Computed values

Calculations on Fe2NiPd (P4/mmm) with r2SCAN yield a computed band gap of 0.00 eV.
With HISS, we obtain for Ge4 Hf3 Sb4 Zr1 (I4mm) (under an applied pressure of 3 GPa) a computed band gap of 0.00 eV.
Calculations on C14H21NO2S (P1) with HSE06 yield a computed band gap of 4.99 eV.
With HSE06, we obtain for Al4 La3 O12 Sc1 (Im-3m) a computed band gap of 3.87 eV.
Calculations on B1 P1 (P-6m2) ([1-100] axis strained by -3%, remaining dimensions unchanged) with GFN1-xTB (tight binding) yield a computed band gap of 0.71 eV. Measurements on unstrained B1 P1 (adamantine, F-43m) find a band gap of 2.0 eV (300 K).
With DD-r2SCANH, we obtain for Ag1 B1 C4 N4 (P-43m) (+0.8% [001] uniaxial strain) a computed band gap of 8.50 eV.
Calculations on Ge1 Nb1 Rh1 (P-6m2) with HSE06 yield a computed band gap of 0.00 eV.
Calculations on a 2D form of Mo1 S1 Se1 (Pmma) (1L) with HSE06+D3 yield a computed band gap of 2.12 eV. In experiments on Mo1 S1 Se1 (Janus 1H monolayer, P3m1), the optical gap is 1.75 eV (monolayer, 77 K, photoluminescence).
With HSE06, we obtain for Sn5SSe3Te (R3m) (on the lattice of Ge5SSe3Te) a computed band gap of 0.00 eV.
With HSE06, we obtain for Ag1 Al3 As2 S2 (Pmc21) a computed band gap of 2.44 eV.
Calculations on Ga1 In1 O6 Zn3 (R3m) with r2SCAN yield a computed band gap of 1.56 eV. Measurements on Ga1 In1 O6 Zn3 (amorphous) find an optical gap of 2.95 eV (298 K, nominal target composition, film Zn content differs, Tauc plot).
Calculations on orthorhombic Ta3N5 with HISS+SOC yield a computed band gap of 2.87 eV.
With SCAN+rVV10, we obtain for Al8 As1 P3 Sb4 (R-3m) a computed band gap of 0.00 eV.
With PBEsol, we obtain for Au6Sn5 (C2/c) (+0.75% biaxial strain in the (001) plane) a computed band gap of 0.00 eV.
Calculations on NbWMoS6 (P3m1) (-1.5% uniaxial strain along [11-20]) with HSE06+D3(BJ) yield a computed band gap of 0.00 eV.
With r2SCAN, we obtain for the (001) Nb1 Pd6 Pt2 surface (C2/m) (11.8 Å thick film) a computed band gap of 0.00 eV.
With HSE06, we obtain for Se3 Ta2 (C2/m) a computed band gap of 0.00 eV.
With HSE06, we obtain for Cl3 F2 Rb3 Tl2 (I4/mmm) a computed band gap of 4.82 eV.
Calculations on BiCd4O(BO3)3 (Cm) with HSE06 yield a computed band gap of 3.55 eV.
Calculations on wurtzite ZnTe (P63mc) with evGW0@r2SCAN yield a computed band gap of 2.68 eV. In the lab, ZnTe (P63mc) shows a band gap of 2.3 eV (nanostructure, micro-photoluminescence of single nanowires at room temperature).
Calculations on As1 Ga1 ([001] axis strained by +4.5%, remaining dimensions unchanged) with r2SCANh yield a computed band gap of 0.97 eV. When unstrained As1 Ga1 (zincblende, F-43m) is measured, the band gap is 1.42 eV (300 K, spectroscopic ellipsometry).
Calculations on Cu4 Sc3 Y1 (P4/mmm) with r2SCAN yield a computed band gap of 0.00 eV.
With HSE06, we obtain for Na2 O1 S2 Ti1 (P21/c) a computed band gap of 3.65 eV.
With HSE06, we obtain for As1 Ca1 F1 Ru1 (P4/nmm) a computed band gap of 0.00 eV.
Calculations on Co1 Fe5 (Amm2) ([100] axis strained by +2.4%, remaining dimensions unchanged) with r2SCAN yield a computed band gap of 0.00 eV.
With DD-r2SCANH with spin-orbit coupling, we obtain for Mg1 O2 Zn1 (P3m1) a computed band gap of 4.98 eV. In experiments on Mg0.5Zn0.5O (alloy), the band gap is 4.5 eV (film, metastable solid solution).
Calculations on the (100) Al1 As1 In1 P1 surface (Pmn21) (8.2 Å thick film) with r2SCAN+rVV10 yield a computed band gap of 1.70 eV.
With HSE12, we obtain for Sc2 Te4 Ti1 (Cmmm) a computed band gap of 0.00 eV.
Calculations on Si3NbC2N2 (R3m) with r2SCAN yield a computed band gap of 0.00 eV.
With HSE06, we obtain for K3 Nb1 O4 (I-42m) a computed band gap of 5.06 eV.
With r2SCAN+rVV10, we obtain for Np1 Sc1 Se4 Tl2 (P2/m) a computed band gap of 0.56 eV.
With r2SCAN, we obtain for O3 W1 (P31m) a computed band gap of 2.75 eV. As measured, O3 W1 (monoclinic) has a band gap of 2.6 eV (approximate value).